Simulation summary

crystal  space group  system  functional  remark  calculated bandgap energy [eV]  lab value
Rb2Cu2MnCl6  C2/m  -  HSE06  -  3.56  -
Be$_{2}$BAsSeS  P3m1  -  DD-RSH-CAM with spin-orbit coupling  -  2.75  -
ordered GeS$_{0.5}$Se$_{1.5}$  Cm  -  r2SCANh  -  2.04  -
La$_{2}$SbSe  R-3m  -  r2SCAN+SOC  -  0.00  -
monoclinic CaSi$_{2}$O$_{5}$  -  -  r2SCAN+D4  -  5.91  -
Sc$_{3}$Te$_{4}$  C2/m  -  HSE12  -  0.00  -
Pd$_{6}$Cu$_{5}$Ga  Cmmm  -  r2SCAN  -  0.00  -
InAlAsSb  Pmm2  -  HSE06  -  0.87  -
Al$_{3}$Sn(BO$_{3}$)$_{4}$  R32  -  HSE06  -  1.06  -
Sm$_{2}$CdGe$_{2}$  P4/mbm  -  HSE06  4f levels left out  0.00  -
YAgSb$_{2}$  P4/nmm  -  r2SCAN  -  0.00  -
Sr$_{2}$Nb$_{2}$O$_{7}$  C2/m  -  PBEsol  -  4.00  Sr2Nb2O7 (Cmc21): optical gap 3.87 eV (at an unstated temperature, by diffuse reflectance, on a powder)
Ti$_{4}$N$_{4}$SO  Cm  -  HSE06  -  2.77  -
Ba2Sc2O5  Ima2  -  DD-r2SCANH with spin-orbit coupling  -  5.11  -
Ga$_{3}$AlPSb$_{3}$  Amm2  -  HSE06  -  0.22  -
BaCmF$_{5}$  C2/c  -  HSE06  -  7.24  -
LiLu$_{3}$Cu$_{2}$S$_{6}$  P31m  -  HSE06 with spin-orbit coupling  -  2.69  -
Y$_{2}$Sc$_{2}$AlN$_{5}$  R3m  +2% uniaxial strain along [1-100]  CAM-B3LYP+SOC  -  3.96  -
ScLaRu$_{2}$O$_{6}$  C2/m  -  mBEEF  -  0.00  -
Tb2CdGe2  P4/mbm  -  HSE06  4f levels left out  0.00  -
SrLuAgS$_{3}$  C2/m  -  HSE06  -  1.82  -
GdIn$_{3}$S$_{6}$  P2$_{1}$/m  -  r2SCAN  -  1.52  -
ordered MgSe$_{0.2}$Te$_{0.8}$  I-4m2  -  r2SCAN  -  2.85  -
perovskite KTaO$_{3}$  -  +2% uniaxial strain along [111], other dimensions held  v2-sregTM  -  2.21  KTaO3 (Pm-3m): band gap 3.5 eV (n-type)
Ba$_{2}$LaBiO$_{6}$  C2/m  -  HSE06  -  3.50  band gap 1.6 eV (optical absorption)
chalcopyrite CdGeAs$_{2}$  I-42d  +1.5% uniaxial strain along [110]  AM05  -  0.00  unstrained CdGeAs2 (I-42d): band gap 0.53 eV (0 K)
ScZr$_{4}$Cd  Cmmm  on the lattice of ScZr4In  LDA  -  0.00  -
Ca$_{4}$Hf$_{3}$O$_{10}$  Cmce  -  r2SCANh  -  4.96  -
BaLaPd$_{2}$P$_{2}$  P-3m1  -3.6% biaxial strain in the (0001) plane, other dimensions held  HSE06  -  0.00  -
C$_{16}$H$_{14}$O$_{4}$S$_{2}$  P-1  -  HSE06  -  3.78  -
cubic TiBr$_{4}$  -  -  B3LYP  it relaxed far from the starting structure  4.54  -
RbLaPdO3  C2/m  -  HSE06  -  2.14  -